Simulation summary

| Formula | Space group | Case | measured | Functional | Remark | Result |
|---|---|---|---|---|---|---|
| WS2 monolayer/Sn(101) | - | - | - | r2SCAN+rVV10 | - | unrelaxed separation energy per unit area 0.370 J m⁻²; interface distance d 3.236 Å; contact work function 4.118 eV; vacuum level shift on adding the 2D layer 0.232 eV |
| Sc6Mg5Bi | Cmmm | - | - | DFT (r2SCAN) | - | net magnetization 0.00 μ_B/atom |
| C13H14N2O6S | P-1 | - | - | hybrid DFT (HSE06) | - | computed smallest direct band-gap energy E_g,dir 4.40 eV; computed energy gap including spin-orbit interaction 4.35 eV |
| MgZnSe2 | R3m | H in an interstitial position (H_i), under the most favorable growth conditions for the defect | - | r2SCAN+rVV10 with HSE06 band edges | - | defect formation enthalpy with the Fermi energy at midgap 1.78 eV |
| La4GaAsSe2 | P2/m | - | - | r2SCAN+rVV10 | - | computed band-gap energy 0.00 eV |
| Ba3MgCd2O6 | C2 | - | - | DFT (r2SCAN) | - | CBM effective mass 0.45 mₑ |
| YInO3 | R3c | - | YInO3 (P63cm): volume = 13.86 Å³/atom (diffraction) | hybrid DFT (HSE06) | - | cell volume per atom 13.5 Å³ per atom |
| Sc2TiO5 | Cmcm | temperature: 600 K | - | DFT (r2SCAN) | - | a-axis lattice thermal conductivity 4.8 W/mK; lattice thermal conductivity along the b axis 4.2 W/mK; κ_L along c 4.7 W/mK |
| Co2As2O5 | P-1 | - | - | r2SCAN+U | - | CBM effective mass 28.00 mₑ |
| TlSrLaBr6 | P-31c | - | - | r2SCAN+rVV10 | - | m*_DOS (electrons) 39 mₑ; N_c at 300 K 6.2e+21 cm⁻³; spacing of the two lowest CBs 0.00 eV; hole effective mass m_h* 0.83 mₑ; hole density-of-states effective mass 0.79 mₑ; N_v at 300 K 1.8e+19 cm⁻³ |
| Nb | Im-3m | - | volume = 18.07 Å³/atom (diffraction) | BEEF-vdW | - | cell volume per atom 18.2 Å³ per atom |
| α-SrUO4 | - | - | - | DFT (r2SCAN) | - | mean Sr Bader volume 15.7 Å³; mean U Bader volume 13.8 Å³; mean O Bader volume 13.2 Å³ |
| K2Li2PbO4 | C2/m | - | - | r2SCAN + spin-orbit coupling | - | valence-band spin-splitting energy 0.00 meV; α (VB spin splitting) 0.00 eV Å; energy separation of the spin-split conduction bands 0.00 meV; conduction band spin splitting parameter α_c 0.00 eV Å |
| AgGaS2 | Pna2_1 | antisite Ag on the Ga sublattice (Ag_Ga), under the most favorable growth conditions for the defect | - | r2SCAN with HSE06 band edges | - | formation energy in the -1 charge state with the Fermi level at the valence band maximum 2.16 eV; formation energy in the -2 charge state with the Fermi level at the valence band maximum 3.69 eV |
| Na2PbF6 | P4_2/mnm | - | - | DFT (r2SCAN) | - | 6s orbital population per Pb atom (occupied states) 0.8; barycentre of the filled part of the Pb 6s band referenced to the valence band edge E_v -5.49 eV; 6p orbital population per Pb atom (occupied states) 0.7; barycentre of the filled part of the Pb 6p band referenced to the valence band edge E_v -2.32 eV; 2p orbital population per F atom (occupied states) 5.6; barycentre of the filled part of the F 2p band referenced to the valence band edge E_v -0.88 eV |
| BeMg3SeTe3 | P3m1 | - | - | hybrid DFT (HSE06) | - | cell volume per atom 28.9 Å³ per atom |
| Na2V(CO3)(PO4) | P2_1 | - | - | r2SCAN+U shifted to the HSE06 gap | - | lowest photon energy with direct absorption coefficient α_dir ≥ 1 μm⁻¹ 3.44 eV; computed absorption onset energy minus bandgap 0.16 eV; lowest photon energy with direct absorption coefficient α_dir ≥ 10 μm⁻¹ 5.27 eV; absorption coefficient at 589 nm from direct transitions 0.00 per μm; ideal solar cell efficiency η (thickness L = 0.5 μm, direct absorption) 1.2 % |
| PbGaNpO5 | C2/c | - | - | DFT (r2SCAN) | - | unsigned on-site spin magnetic moment (Np, w/ SOC) 1.65 μ_B; total spin mag. moment incl. SO coupling 1.88 μB per formula unit |
| YScSi2 | Amm2 | - | - | DFT (r2SCAN) | - | L* value 71; a* coordinate in CIELAB color space 0.00; CIELAB b* -3; CIELAB chroma 3 |
| Sc4IrCo2(10-11) | R-3m | slab thickness = 11.2 Å | - | optPBE-vdW | - | E_vac − E_F 3.13 eV |
| Bi2FeAlO6 | R3 | - | - | r2SCAN+U | - | shear elastic modulus 52.1 GPa; Young's modulus 137 GPa; Poisson ratio 0.31; D_calc 8.34 g cm⁻³; hydrostatic bulk modulus 116 GPa; A_U 2.9 |
| K2Cu3(SeO3)4 | P-1 | (01-1) surface, ending in O over Se | - | DFT (r2SCAN) | - | E_surf 0.21 J m⁻² |
| ScBeCF | P63mc | - | - | DFT (r2SCAN) | - | net magnetization 0.00 μ_B/atom |
| VCo6Al5 | Cmmm | - | - | DFT (r2SCAN) | - | shear elastic modulus 124 GPa; Young's modulus 304 GPa; Poisson ratio 0.22; D_calc 6.48 g cm⁻³; hydrostatic bulk modulus 183 GPa; A_U 0.28 |
| Al2V2O7 | C2/c | (001) surface, 9.7 Å film | - | HISS | - | computed band-gap energy 3.92 eV |
| Nb2MoO8 | P1 | F on O's site, site 1a at 1.0 0.55 0.0 | - | r2SCAN with HSE06 band edges | further charges may be stable | unpaired electron number in the q = +1 state 0.00; unpaired electron number in the q = 0 state 1 |
| YMo2SbO9 | C2/c | - | - | DFT (r2SCAN) | - | Fröhlich coupling constant α for electrons 4.13; electron polaron binding energy 236 meV; hole Fröhlich coupling constant 9.06; mean energy of the longitudinal polar phonons 54 meV |
| K3NaNp2S6 | C2/m | - | - | r2SCAN+rVV10 shifted to the HSE06 gap | - | long-wavelength refractive index 2.14; ion-clamped dielectric constant 4.60; index of refraction at 589 nm 2.27; zero-frequency electronic birefringence Δn(0) 0.159; birefringence Δn at 589 nm 0.258; lowest photon energy with direct absorption coefficient α_dir ≥ 1 μm⁻¹ 2.61 eV |
| Sc2Cu | Pnma | - | - | DFT (r2SCAN) | - | ω_p 1.80 eV; r.m.s. Fermi speed 2.13 ×10⁵ m/s; ρ_0 × λ 35.6 ×10⁻¹⁶ Ω m²; smallest intraband plasma frequency 1.68 eV; largest principal value of ω_p 2.00 eV; resistivity scaling figure of merit ρλ for the best axis 30.6 ×10⁻¹⁶ Ω m² |
| LiCaUS4 | Imma | - | - | r2SCAN+rVV10 | - | lithium electric field gradient (V_zz) -0.046 ×10²¹ V/m²; electric field gradient asymmetry η at the lithium nucleus 0.71; abs(C_Q) for Li 0.045 MHz; highest-frequency Li NQR line 0.024 MHz; calcium electric field gradient (V_zz) 1.27 ×10²¹ V/m²; electric field gradient asymmetry η at the calcium nucleus 0.23 |
| IrPS | P21/c | - | - | DFT (r2SCAN) | - | minimum P–S interatomic distance 2.20 Å; minimum Ir–P interatomic distance 2.32 Å |
| Sc2GaAlO6 | R-3 | - | - | DFT (PBEsol) | - | cell volume per atom 10.2 Å³ per atom |